3C-silicon carbide in F$\bar{4}$3m, at 2 GPa; PET-OMAD-S (machine-learned potential); volume: 10.2 Å^3/atom; vs measured: SiC (F-43m) at ambient pressure: volume = 10.35 Å³/atom (diffraction)
trigonal Ba$_3$As$_4$O$_{12}$Br$_2$ in P$\bar{3}$; r²SCAN+rVV10; magnetic moment: 0.00 μB per atom